Calculated properties

crystal	symmetry	system	theory	remark	result	expt.
MgSn2	#166	-	PET-OMAD-S (machine-learned potential)	without LO-TO splitting	ω_max(Γ) 205 1/cm	-
CsMg3ZnP3	Pmm2	-	r2SCAN	-	electron effective mass 0.38 m_0	-
Ca2Al	I4/mmm	-	r2SCAN	-	electron occupation of the 3p subshell per aluminum atom 3.0; aluminum 3p band centre (filled states only, Fermi level at zero) -1.36 eV	-
Ba2SeS	R-3m	electrons	r2SCAN + spin-orbit coupling	-	maximum power factor per unit relaxation time (PF/τ) at 300 K 11 ×10¹⁰ W/(m K² s); maximum power factor per unit relaxation time (PF/τ) at 600 K 29 ×10¹⁰ W/(m K² s); maximum power factor per unit relaxation time (PF/τ) at 900 K 54 ×10¹⁰ W/(m K² s)	-
cubic YSe (100) on a cubic CrN (100) substrate	-	-	r2SCAN+rVV10	this method failed a lab check: work of separation	work per unit area to separate the interface into two free surfaces 1.61 J m⁻²	-
α-eucryptite (LiAlSiO4)	-	-	r2SCAN	signs depend on the cell's orientation	d22 (SHG) 0.02 pm/V; d33 (SHG) -0.01 pm/V; d31 (SHG) 0.01 pm/V; d11 (SHG) 0.00 pm/V	-
m-LaNbO4	-	+1% biaxial strain in the (010) plane	HSE06	-	calculated band gap E_g 5.33 eV	unstrained LaNbO4 (monoclinic fergusonite, C2/c): band gap = 4.35 eV (powder, UV-vis diffuse reflectance)
TlNbWO6	#74	-	r2SCAN	-	electric field gradient V_zz at Tl -7.53 ×10²¹ V/m²; asymmetry parameter η of the Tl EFG tensor 0.32; electric field gradient V_zz at Nb 3.47 ×10²¹ V/m²; asymmetry parameter η of the Nb EFG tensor 0.90; absolute value of eQV_zz/h at the niobium nucleus 26.9 MHz; highest nuclear quadrupole resonance frequency of niobium 4.16 MHz	-
Cs2Y2US6	#12	-	r2SCAN+rVV10 shifted to the HSE06 gap	-	static index of refraction (electronic only) 2.03; optical permittivity ε_opt 4.13; RI at 589 nm 2.10; birefringence in the long-wavelength limit 0.113; optical anisotropy Δn (589 nm) 0.137; Abbe coefficient 20	-
K2AuInCl6	#1	-	r2SCAN+rVV10 shifted to the HSE06 gap	-	static index of refraction (electronic only) 1.78; optical permittivity ε_opt 3.16; RI at 589 nm 1.81; birefringence in the long-wavelength limit 0.105; optical anisotropy Δn (589 nm) 0.113; Abbe coefficient 30	-
NaCd2CrF8	#65	-	r2SCAN+U shifted to the HSE06 gap	-	n_a(589 nm) 1.49; refractive index at 589 nm for light polarized along b 1.51; c-axis refractive index at 589 nm 1.52	-
La2Ti4O11	#15	electrons in the conduction band	HSE06 + spin-orbit coupling	The electrons are so heavy that they may hop rather than move in bands, which the calculation assumes	thermoelectric power (TEP) at 300 K with doping of 1e+18 per cubic centimetre -728 uV/K; thermoelectric power (TEP) at 300 K with doping of 1e+19 per cubic centimetre -530 uV/K; thermoelectric power (TEP) at 300 K with doping of 1e+20 per cubic centimetre -332 uV/K	-